Task: estimate the DFT-HSE06 result for coesite (SiO2) (C2/c).
Answer: calculated smallest direct band-gap energy E_g,dir 7.90 eV
As measured, SiO2 (P42/mnm) has an optical gap of 8.75 eV (single crystal, 290 K, optical absorption threshold).

Task: estimate the PET-OMat-S (machine-learned potential) result for PdRuSi (F-43m) (remark: without LO-TO splitting).
Answer: highest Γ-point phonon frequency 357 cm-1

Q: What does r2SCAN with spin–orbit coupling give for ZnCoZr4 (P4/mcc)?
A: The orbital moment per Co atom (M ∥ a) is 0.019 μ_B.

Q: What does r2SCAN+rVV10 give for a Ta4N5(100)/ZrTe(10-11) stack?
A: The minimum distance across the interface d_min is 2.27 angstrom.

Q: What does DSH give for ordered Mo0.5W0.5N2 (P-6m2) (2/2 SL)?
A: The calculated E_gap is 1.2 eV.

Q: What does Boltzmann equation in PET-MAD, on a structure that the potential relaxed and DFT didn't give for CdTe2 (P-421m) (temperature: 300)?
A: The MLIP-BTE fraction of phonon thermal conductivity arising from intermode tunneling at 300 K is 3.83 %, the τ_4ph⁻¹/τ_tot⁻¹ for heat-carrying phonons at T = 300 K (machine-learned potential, Boltzmann equation) is 18.0 %, the phonon mean free path at which the normalized cumulative κ_L reaches 0.5 (BTE with an MLFF, T = 300 K) is 25.9 nm, the κ_lat (a axis, 300 K, MLIP-BTE) is 1.22 W m⁻¹ K⁻¹, the b-axis lattice thermal conductivity at 300 K (machine-learned interatomic potential, phonon BTE) is 1.22 W m⁻¹ K⁻¹ and the phonon thermal conductivity along the c axis at 300 K from the BTE with an ML potential is 0.56 W m⁻¹ K⁻¹.

Task: estimate the DFT-r2SCAN result for Zr5Ge2As (I4/mcm).
Answer: average interband ε₂ between 800 and 2500 nm 31

Task: estimate the DFT-r2SCAN result for Ag3ScCa2 (P4/mmm).
Answer: ħω_p (intraband, unscreened) 4.86 eV, lowest bare plasma energy over all polarisations 3.94 eV, lowest plasmon energy 10.55 eV, −ε′/ε″ (633 nm) 0.98, solar absorptance of an opaque sample 33 % and visible light transmittance of a 10 nm film 50 %

Task: estimate the r2SCAN+rVV10 result for C10H13NO5Rh (P-1).
Answer: average atomic basin volume of nitrogen from Bader analysis 12.7 Å^3, average atomic basin volume of hydrogen from Bader analysis 5.7 Å^3, average atomic basin volume of rhodium from Bader analysis 13.3 Å^3, average atomic basin volume of carbon from Bader analysis 8.8 Å^3 and average atomic basin volume of oxygen from Bader analysis 15.1 Å^3

Q: What does DFT-r2SCAN give for Y3AlSi3 (Cmcm)?
A: The volume per atom is 21 A^3/atom.

Q: What does DFT-HSE06 give for interstitial O in rhombohedral BiAlO3 (R3c)?
A: The (+/0) donor level above the valence band is 0.49 eV, the (+/0) donor level below the conduction band is 3.65 eV, the (0/2-) transition level above the valence band is 2.72 eV and the (0/2-) transition level below the conduction band is 1.42 eV.

Task: estimate the DFT-r2SCAN result for Na2SiO3 (Cmc21).
Answer: vibrational Helmholtz free energy at 50 K 76 meV/atom, vibrational Helmholtz free energy at 100 K 74 meV/atom, vibrational Helmholtz free energy at 200 K 66 meV/atom, vibrational Helmholtz free energy at 298 K 50 meV/atom, vibrational Helmholtz free energy at 600 K -32 meV/atom and vibrational Helmholtz free energy at 1000 K -195 meV/atom

Task: estimate the DFT-r2SCAN result for Li2ZrN2 (P-3m1) (at 300 K).
Answer: median v_g of heat-carrying phonons along the direction of lowest κ 3.2 km s⁻¹ and median relaxation time τ of the heat carriers in the most thermally resistive direction 11 ps

Q: What does r2SCAN+rVV10 give for a PtSe2(0001)/Bi2Te3(0001) stack?
A: The minimum distance across the interface d_min is 3.47 angstrom.

Task: estimate the DFT (LDA) result for AlRbTe2 (C2/c).
Answer: E_form -0.8 eV atom⁻¹

Q: What does DFT-HSE06 give for ordered CuInTe1.5S0.5 (C2)?
A: The calculated E_gap is 1.0 eV.